Calculated properties

Calculations on MgMn2(BO3)2 (R-3) with r2SCAN + SOC yield a magnetocrystalline anisotropy constant of 0.20 MJ/m³ and an E<sub>MCA</sub> of 0.066 meV per magnetic atom. Calculations on Ni12Al3Ge (P4/mmm) with r2SCAN + SOC yield a magnetocrystalline anisotropy constant of 0.0093 MJ/m³, an E<sub>MCA</sub> of 0.0009 meV per magnetic atom and a spin contribution to the magnetization of 0.21 T. With r2SCAN + SOC, we obtain for CoMn2S4 (C2/m) a magnetocrystalline anisotropy constant of 0.45 MJ/m³, an E<sub>MCA</sub> of 0.11 meV per magnetic atom, a magnetic anisotropy field H<sub>K</sub> of 2.2 T, a dimensionless magnetic hardness (κ) of 1.48, an upper limit of the energy product of 51 kJ/m³ and a spin contribution to the magnetization of 0.51 T. Calculations on tetragonal Br<sub>2</sub>ClCsMn (P4/mmm) with r2SCAN + SOC yield a magnetocrystalline anisotropy constant of 0.21 MJ/m³ and an E<sub>MCA</sub> of 0.20 meV per magnetic atom. With r2SCAN + SOC, we obtain for C12H10MnN4O10 (C2/c) a magnetocrystalline anisotropy constant of 0.025 MJ/m³ and an E<sub>MCA</sub> of 0.053 meV per magnetic atom. With r2SCAN + SOC, we obtain for Zn3MnSe4 (I-42m) a magnetocrystalline anisotropy constant of 0.012 MJ/m³ and an E<sub>MCA</sub> of 0.014 meV per magnetic atom. Calculations on Zr2MnIr3Si4 (P-4m2) with r2SCAN + SOC yield a magnetocrystalline anisotropy constant of -2.62 MJ/m³ and an E<sub>MCA</sub> of -2.6 meV per magnetic atom. Calculations on trigonal BaCaNi<sub>3</sub> (P3m1) with r2SCAN + SOC yield a magnetocrystalline anisotropy constant of 0.048 MJ/m³ and an E<sub>MCA</sub> of 0.018 meV per magnetic atom. With r2SCAN + SOC, we obtain for hexagonal As<sub>2</sub>FeNb<sub>6</sub> (P-62m) a magnetocrystalline anisotropy constant of 0.13 MJ/m³ and an E<sub>MCA</sub> of 0.12 meV per magnetic atom. With r2SCAN + SOC, we obtain for trigonal AlFe<sub>8</sub>Nb<sub>3</sub> (P3m1) a magnetocrystalline anisotropy constant of -0.16 MJ/m³, an E<sub>MCA</sub> of -0.020 meV per magnetic atom and a spin contribution to the magnetization of 1.17 T. With r2SCAN + SOC, we obtain for monoclinic Cr<sub>2</sub>Mo<sub>3</sub>V<sub>2</sub> (C2/m) a magnetocrystalline anisotropy constant of 0.21 MJ/m³ and an E<sub>MCA</sub> of 0.033 meV per magnetic atom. With r2SCAN + SOC, we obtain for orthorhombic FeO<sub>4</sub>Ta (Cmm2) a magnetocrystalline anisotropy constant of 0.27 MJ/m³, an E<sub>MCA</sub> of 0.11 meV per magnetic atom, a magnetic anisotropy field H<sub>K</sub> of 2.3 T, a dimensionless magnetic hardness (κ) of 2.01, an upper limit of the energy product of 17 kJ/m³ and a spin contribution to the magnetization of 0.29 T. Calculations on Y2CoAgC (P4/mmm) with r2SCAN + SOC yield a magnetocrystalline anisotropy constant of 0.30 MJ/m³. Calculations on Ni2Ir (Cmcm) with r2SCAN + SOC yield a magnetocrystalline anisotropy constant of 9.31 MJ/m³, an E<sub>MCA</sub> of 0.69 meV per magnetic atom, a magnetic anisotropy field H<sub>K</sub> of 37 T, a dimensionless magnetic hardness (κ) of 5.36, an upper limit of the energy product of 81 kJ/m³ and a spin contribution to the magnetization of 0.64 T. With r2SCAN + SOC, we obtain for rhombohedral Co<sub>2</sub>SnTi<sub>2</sub> (R-3m) a magnetocrystalline anisotropy constant of 0.44 MJ/m³, an E<sub>MCA</sub> of 0.10 meV per magnetic atom and a spin contribution to the magnetization of 0.18 T. Calculations on Ni4Rh3Ir2 (C2/m) with r2SCAN + SOC yield a magnetocrystalline anisotropy constant of 4.62 MJ/m³, an E<sub>MCA</sub> of 0.55 meV per magnetic atom, a magnetic anisotropy field H<sub>K</sub> of 19 T, a dimensionless magnetic hardness (κ) of 3.86, an upper limit of the energy product of 77 kJ/m³ and a spin contribution to the magnetization of 0.62 T. Calculations on ScZr2Mn (I4/mmm) with r2SCAN + SOC yield a magnetocrystalline anisotropy constant of 0.57 MJ/m³ and an E<sub>MCA</sub> of 0.30 meV per magnetic atom. With r2SCAN + SOC, we obtain for rhombohedral Ru<sub>3</sub>Si<sub>2</sub>V<sub>3</sub> (R3m) a magnetocrystalline anisotropy constant of 0.097 MJ/m³, an E<sub>MCA</sub> of 0.062 meV per magnetic atom and a spin contribution to the magnetization of 0.12 T. Calculations on orthorhombic Cr<sub>3</sub>Ir<sub>5</sub> (Cmmm) with r2SCAN + SOC yield a magnetocrystalline anisotropy constant of 0.97 MJ/m³, an E<sub>MCA</sub> of 0.22 meV per magnetic atom and a spin contribution to the magnetization of 0.08 T. Calculations on monoclinic CrPd<sub>2</sub>Te<sub>6</sub> (C2/m) with r2SCAN + SOC yield a magnetocrystalline anisotropy constant of 0.39 MJ/m³ and a spin contribution to the magnetization of 0.13 T. Calculations on BaMnO3 (P63cm) with r2SCAN + SOC yield a magnetocrystalline anisotropy constant of -0.33 MJ/m³ and an E<sub>MCA</sub> of -0.14 meV per magnetic atom. Calculations on hexagonal Fe<sub>2</sub>P (P-62m) with r2SCAN + SOC yield a magnetocrystalline anisotropy constant of 1.45 MJ/m³, an E<sub>MCA</sub> of 0.15 meV per magnetic atom, a magnetic anisotropy field H<sub>K</sub> of 3.3 T, a dimensionless magnetic hardness (κ) of 1.21, an upper limit of the energy product of 247 kJ/m³ and a spin contribution to the magnetization of 1.12 T. In the lab, it shows a magnetic anisotropy constant of 2.32 MJ/m³ (at 4.2 K, by magnetisation measurements, on a single crystal) and a saturation moment per atom of 0.9567 μB (hexagonal Fe2P type, magnetisation). With r2SCAN + SOC, we obtain for rhombohedral Al<sub>3</sub>MnPt<sub>4</sub> (R-3m) a magnetocrystalline anisotropy constant of -0.36 MJ/m³, an E<sub>MCA</sub> of -0.26 meV per magnetic atom and a spin contribution to the magnetization of 0.45 T. Calculations on orthorhombic MnPt<sub>5</sub>Ti<sub>4</sub> (Pmmm) with r2SCAN + SOC yield a magnetocrystalline anisotropy constant of 1.94 MJ/m³, an E<sub>MCA</sub> of 1.8 meV per magnetic atom and a spin contribution to the magnetization of 0.10 T.